When Sc6SnGe2S3 (C2/m) is calculated with r²SCAN, the plasma frequency ω_p is 2.54 eV, the rms electron group velocity at E_F is 4.17 ×10⁵ m/s, the λ × ρ_0 is 34.5 ×10⁻¹⁶ Ω m², the minimum plasma energy ħω_p is 2.04 eV, the largest intraband plasma frequency is 2.88 eV and the resistivity–mean free path product along the best axis is 28.2 ×10⁻¹⁶ Ω m².

We ran HISS on CdHgS2 (R3m) (P = 4.5 GPa) and found that its theoretical E_gap is 1.57 eV.

When SrCa2Zn2 (P4/mbm) is calculated with r²SCAN, the electronic density of states near the Fermi level (within about 0.4 eV) is 0.728 states/eV per atom.

When AlB2-type chromium diboride is calculated with r²SCAN, the theoretical E_gap is 0.00 eV. In the lab, it shows a band gap of 0 eV (a metal, no gap).

We ran MACE-MPA-0 (machine-learned potential) on CuGa5O8 (F-43m) and found that its longitudinal wave speed c_L in a polycrystal is 6.444 km/s, its polycrystalline transverse sound velocity is 3.342 km/s and its θ_D from the mean sound velocity is 504.6 K.

When Hf2Ir6C (Fm-3m) is calculated with OFR2 (remark: doubtful: it includes the strain energy of another functional's geometry), the enthalpy of formation is -0.67 eV atom⁻¹.

When CdLaYAl (F-43m) is calculated with LAK, the enthalpy of formation is -0.39 eV atom⁻¹.

When titanium nitride (001) deposited on hafnium oxide (001) (baddeleyite type) is calculated with r²SCAN+rVV10, the separation between the metal and substrate slabs is 2.04 Å.

When Ag8Te3Se (P1) is calculated with HSE06 + SOC, the σ/τ (no doping, third principal direction, T = 300 K) is 2.6e-05 ×10¹⁸ per Ω m s, the σ/τ (no doping, third principal direction, T = 600 K) is 0.016 ×10¹⁸ per Ω m s and the σ/τ (no doping, third principal direction, T = 900 K) is 0.17 ×10¹⁸ per Ω m s.

When CsNaCd3O4 (Cm) is calculated with r²SCAN, the energy above the convex hull is 7 meV/atom, the cohesive energy per atom is 3.10 eV atom⁻¹ and the density ρ is 5.88 g/cm3.

We ran HSEsol on MnSnF6 (P-1) and found that its net spin moment is 0.00 Bohr magnetons per atom.

We ran r²SCAN+U on MgFeSi2O6 (C2/c) and found that its enthalpy of formation is -2.80 eV atom⁻¹. When MgFeSi2O6 (hypersthene, Pbca) is measured, the formation enthalpy is -658.6 kcal/mol.

When a substitutional As impurity at the Ga site in wurtzite gallium phosphide (1 in every 24 substituted) is calculated with r²SCAN, the cell parameter a is 3.856 Å, the lattice parameter c is 6.346 Å, the average distance from the dopant site to its 4 nearest neighbors is 2.508 Å and the ΔV_atom/V_atom is 0.924 %.

We ran r²SCAN+rVV10 on the (0001) surface of CoNi (R-3m) (8.0 Å film) and found that its net spin moment is 1.31 Bohr magnetons per atom.

When a (101)-oriented ZrAl2Si surface (Pmma) is calculated with r²SCAN, the vacuum work function is 4.36 eV.

We ran r²SCAN+rVV10 with HSE06 band edges on F on Se's site in WMoSe4 (P-6m2) (site 2i at 2/3 1/3 0.37) and found that its emission linewidth at 300 K for electron capture by the +1 charge state is 0.30 eV.